Calculated properties

Crystal	Symmetry	measured	Theory	net magnetic moment μ [μB/atom]
D019 Ni3Zr	P6_3/mmc	-	r²SCAN	0.00
CaSiN2	Cc	-	r²SCAN+rVV10	0.00
InCuI4	P-43m	-	r²SCAN+rVV10	0.00
Na2ThTeO6	P42	-	r²SCAN	0.00
CoMnP	P-62m	CoMnP (Pnma): net moment = 1.01 μB/atom (from the magnetisation)	PBEsol	0.97
RbSeO2F	P31	-	r²SCAN	0.00
Os2PaSi2	I4/mmm	-	r²SCAN	0.00
Sr7H12Br2	P-6	-	r²SCAN	0.00
MgLi2Cl4	I-4	-	PBE	0.00
TcLu2O5	C2/m	-	r²SCAN	0.25
PdLi2H4	I4/mmm	-	PBE	0.00
VCaNaO4	Cmcm	-	PBEsol	0.00